Experimental results

formula	unit cell volume (lab-measured)
LaMgTl (P-62m, Z = 3, diffraction)	252.6 Å³, or 28.07 Å³ per atom
SrF2 (fluorite, Fm-3m, 12 atoms per cell)	195 Å³, or 16.25 Å³ per atom
CuTb3SnS7 (hexagonal, P63, Z = 2)	507 Å³, or 21.13 Å³ per atom
Ni (ccp, Fm-3m, 4 atoms per cell)	43.39 Å³, or 10.85 Å³ per atom